DFT results

At the PET-OMAD-S (machine-learned potential) level, rocksalt strontium monoxide (SrO) (pressure: 9 GPa) shows an average linear CTE at 300 K of 5.632 ppm/°C, a Grüneisen parameter at 300 K of 0.921, an isobaric heat capacity C_p at T = 300 K of 44.30 J/(mol K) and an absolute entropy at 298.15 K of 51.46 J/(mol K). When SrO (Fm-3m) at ambient pressure is measured, the heat capacity is 45 J/(mol K) (298.15 K, evaluated compilation) and the standard entropy is 56 J/(mol K). When SrO (cubic, Fm-3m) at ambient pressure is measured, the linear thermal expansion coefficient is 13.5 10⁻⁶/K (293 to 923 K). When SrO (rock-salt, Fm-3m) at ambient pressure is measured, the Grüneisen parameter is 1.68 (thermodynamic, from thermal expansion, compressibility and specific heat).
At the PET-OMat, harmonic, on a structure that the potential relaxed and DFT didn't level, SrCoTe2O6 [P21, no. 4] shows an upper edge divided by lower edge of the lowest-frequency gap in the phonon spectrum computed with a machine-learning force field (1 without a gap) of 1.29, a ZPE (MLIP) of 53.5 meV/atom and a vibrational entropy at 298 K from a machine-learning potential of 259 J/(mol K).
According to PBEsol, harmonic, at constant volume, cobalt(II) antimonate (CoSb2O6) [P-31m, no. 162] has a harmonic C_v(298 K) from PBEsol of 169.2 J/(mol K).
According to PBEsol, quasi-harmonic to first order, at constant pressure, with the electrons' part, if any, Sc2Ni2Sn [P4/mbm, no. 127] has an isobaric heat capacity C_p at 300 K (PBEsol) of 123.5 J/(mol K).
At the r2SCAN, harmonic, at constant volume level, TiCuSn [P63mc, no. 186] (element: Sn) shows a r2SCAN harmonic phonon heat capacity at 298 K of 70.8 J/(mol K).
At the PET-OMAD-S (machine-learned potential) level, indium mononitride (InN) (pressure: 1.5 GPa) shows an absolute entropy at 298.15 K of 46.52 J/(mol K). Measurements on InN (P63mc) at ambient pressure find a standard entropy of 10.4 cal/(mol K) (298.15 K).
According to PBEsol, BeTe [F-43m] has an average linear CTE at 300 K of 7.336 ppm/°C, a Grüneisen parameter at 300 K of 0.861, an isobaric heat capacity C_p at T = 300 K of 41.30 J/(mol K) and an absolute entropy at 298.15 K of 52.70 J/(mol K). Experimentally, BeTe (F-43m) has a linear thermal expansion coefficient of 7.66 10⁻⁶/K (300 K, handbook value).
According to LDA, caesium iodide (CsI) [Fm-3m, no. 225] has an average linear CTE at 300 K of 29.38 ppm/°C, a Grüneisen parameter at 300 K of 1.490, an isobaric heat capacity C_p at T = 300 K of 51.52 J/(mol K) and an absolute entropy at 298.15 K of 121.06 J/(mol K). As measured, CsI (B2, Pm-3m) has a standard entropy of 123.1 J/(mol K) (298.15 K). As measured, CsI (CsCl structure, Pm-3m) has a Grüneisen parameter of 2.01 (high-temperature limit). As measured, CsI (Pm-3m) has a heat capacity of 51.87 J/(mol K) (298 K). As measured, CsI (cubic, Pm-3m) has a linear thermal expansion coefficient of 50 10⁻⁶/K (single crystal).